Task: estimate the r2SCAN shifted to the HSE06 gap result for monoclinic AlSc<sub>2</sub>Na<sub>3</sub>O<sub>6</sub> (space group C2/m).
Answer: long-wavelength refractive index 1.78, electronic contribution to the dielectric constant 3.18, index of refraction n for 589 nm light 1.81, long-wavelength Δn 0.090, refractive-index anisotropy at 589 nm 0.096 and Abbe value 46

Q: What does r2SCAN+rVV10 give for L12 Ni<sub>3</sub>Si(111) grown on trigonal Ge<sub>2</sub>Sb<sub>2</sub>Te<sub>5</sub>(0001) (remark: this method failed a lab check: work of separation)?
A: The work of separation is 1.32 J/m².

Q: What does r2SCAN+rVV10 give for monoclinic C<sub>16</sub>H<sub>16</sub>CdO<sub>10</sub>S (space group C2)?
A: The ⟨q<sub>Bader</sub>⟩(Cd) is 1.40 e, the ⟨q<sub>Bader</sub>⟩(H) is 0.23 e, the ⟨q<sub>Bader</sub>⟩(C) is 0.31 e, the ⟨q<sub>Bader</sub>⟩(O) is -1.27 e and the ⟨q<sub>Bader</sub>⟩(S) is 2.67 e.

Q: What does r2SCAN+rVV10 with HSE06 band edges give for Cu-site Dy in orthorhombic ScCuBaTe<sub>2</sub>Se (space group Cmcm) (under the most favorable growth conditions for the defect) (remark: further charges may be stable)?
A: The E<sub>form</sub> (E<sub>F</sub> at midgap) is 2.44 eV.

Q: What does DFT (r2SCAN) give for Ti2VTe4 (space group C2/m)?
A: The ρ is 6.24 g/cm^3, the decomposition energy (negative if stable) is -15 meV/atom, the cohesive energy E<sub>c</sub> is 4.11 eV/atom and the electronic DOS g(E<sub>F</sub>) is 0.20 per eV per atom.

Task: estimate the r2SCAN+U result for monoclinic FeCu<sub>2</sub>F<sub>6</sub> (space group P2<sub>1</sub>/c) (calculated at 300 K).
Answer: frequency at 50% cumulative lattice thermal conductivity 55 1/cm and frequency at 90% cumulative lattice thermal conductivity 157 1/cm

Q: What does DFT (r2SCAN) give for monoclinic PtYCa<sub>2</sub>O<sub>6</sub> (space group P2<sub>1</sub>/c)?
A: The ratio of bulk modulus to shear modulus is 2.41, the longitudinal wave speed c<sub>L</sub> is 6.29 km s⁻¹, the shear wave velocity is 3.25 km s⁻¹, the mean sound speed is 3.64 km s⁻¹, the Debye temperature T<sub>D</sub> is 463 K and the minimal lattice thermal conductivity (k<sub>min</sub>) is 1.3 W/mK.

Q: What does DFT (r2SCAN) give for monoclinic RuGd<sub>3</sub>O<sub>6</sub> (space group P2<sub>1</sub>/c)?
A: The bulk modulus B<sub>0</sub> is 167 GPa.

Q: What does DFT (r2SCAN) give for orthorhombic Ni<sub>6</sub>PdPt<sub>2</sub>Fe<sub>3</sub> (space group Pmm2)?
A: The density of electronic states g(E) within roughly 0.4 eV on either side of the Fermi level is 0.661 states/eV per atom, the spin polarization ratio near the Fermi energy is -57.42 % and the highest spin magnetic moment among all atomic sites is 3.333 Bohr magnetons.

Q: What does HSE06+D3 give for Sb2Se3 (space group P21/c)?
A: The E<sub>f</sub> is -0.25 eV/atom.
When Sb2Se3 (phase not stated) is measured, the formation enthalpy is -133 kJ/mol (298.15 K, derived from enthalpy of mixing at 935 K, liquid mixing calorimetry).

Task: estimate the optB88-vdW result for cubic YLa<sub>3</sub>O (space group Pm-3m) (0.5 GPa).
Answer: density of electronic states g(E) within roughly 0.2 eV on either side of the Fermi level 0.810 states/eV per atom

Q: What does r2SCAN+rVV10 shifted to the HSE06 gap give for C5H8S2 (space group P21/c)?
A: The optical absorption edge at 1 μm⁻¹ (direct transitions only) is 4.97 eV, the theoretical excess of the optical onset over the energy gap is 0.13 eV, the optical absorption edge at 10 μm⁻¹ (direct transitions only) is 5.27 eV, the α at 589 nm (direct transitions only) is 0.00 per μm and the photovoltaic efficiency limit of a 0.5 μm film from direct optical transitions is 0.0 %.

Task: estimate the r2SCAN+rVV10 result for Cs2PdAs (space group Cmcm).
Answer: E<sub>f</sub> -0.47 eV/atom

Task: estimate the DFT-PBEsol result for FeSi (space group Pm-3m) (-1.5% uniaxial strain along [001], other dimensions held) (remark: doubtful).
Answer: ⟨v<sub>F</sub>⟩ 1.698 10⁵ m/s

Task: estimate the a Pourbaix diagram (r2SCAN+rVV10, with tabulated energies of ions and oxides) result for monoclinic LaYO<sub>2</sub>CN<sub>2</sub> (space group P2<sub>1</sub>/m) (pH: 7).
Answer: Pourbaix decomposition energy at pH 7 and 1.23 V 1.52 eV/atom, fraction of non-O, non-H atoms dissolved or released as gas at pH 7 and 1.23 V 50 % and V(O-containing solid products)/V(parent) at pH 7, E = 1.23 V 1.0

Task: estimate the DFT (r2SCAN) result for Gd3MnGaS7 (space group P63) (at 600 K).
Answer: 50% thermal conductivity accumulation frequency at 100 nm grain size 37 1/cm and 90% thermal conductivity accumulation frequency at 100 nm grain size 90 1/cm

Q: What does DFT (r2SCAN) give for the (211) face of tetragonal CoTa<sub>2</sub> (space group I4/mcm) (top layer Co, then Ta)?
A: The WF is 4.42 eV.

Task: estimate the DFT (r2SCAN) result for tetragonal AlZn<sub>2</sub>Rh<sub>4</sub>Zr (space group P4/mmm).
Answer: electron-phonon interaction constant λ<sub>el</sub>-ph 0.12, partial λ of the lowest three phonon branches relative to λ<sub>tot</sub> 29 %, critical temperature for superconductivity 0.00 K, superconducting Tc from anisotropic theory 0.00 K, electronic heat capacity coefficient renormalised by electron-phonon coupling 5.3 mJ/(K² mol of formula units) and N(E<sub>F</sub>) for both spins 0.25 per eV per atom

Q: What does r2SCAN+rVV10 give for Pb2CuUSe5 (space group Cmc21)?
A: The number of 6s electrons per lead atom in filled states is 1.9, the band center ε_6s − E<sub>VBM</sub> of occupied Pb states is -7.59 eV, the number of 6p electrons per lead atom in filled states is 1.6, the number of 3d electrons per copper atom in filled states is 9.7, the band center ε_3d − E<sub>VBM</sub> of occupied Cu states is -2.00 eV and the number of 6d electrons per uranium atom in filled states is 2.7.

Task: estimate the DFT (r2SCAN) result for triclinic RaH<sub>2</sub>SiP<sub>4</sub>O<sub>14</sub> (space group P-1).
Answer: E_above_hull 0.0 meV/atom, cohesive energy E<sub>c</sub> 5.33 eV/atom, ρ 3.81 g/cm^3 and DFT+SOC formation energy -2.414 eV/atom

Task: estimate the DD-RSH-CAM result for monoclinic C<sub>14</sub>H<sub>8</sub>S<sub>6</sub> (space group P2<sub>1</sub>/c) (2 GPa).
Answer: theoretical E<sub>g</sub> (direct) 2.542 eV

Task: estimate the DFT (r2SCAN) result for tetragonal Pd<sub>2</sub>RuLa<sub>3</sub> (space group P4/mmm).
Answer: ⟨q<sub>Bader</sub>⟩(La) 1.32 e, ⟨q<sub>Bader</sub>⟩(Ru) -1.43 e and ⟨q<sub>Bader</sub>⟩(Pd) -1.27 e

Q: What does DFT (r2SCAN) give for Ba5In5Si (space group P-6m2)?
A: The mean Bader atomic volume of barium is 32.4 Å³, the mean Bader atomic volume of indium is 33.4 Å³ and the mean Bader atomic volume of silicon is 60.3 Å³.

Task: estimate the hybrid DFT (HSE06) result for an interstitial H atom complexed with Mg-site B in cubic MgO (space group Fm-3m).
Answer: metastable (2+/1+) CTL above the VBM 4.43 eV, metastable (2+/1+) CTL below the CBM 2.12 eV, metastable (1+/0) CTL above the VBM 2.21 eV and metastable (1+/0) CTL below the CBM 4.33 eV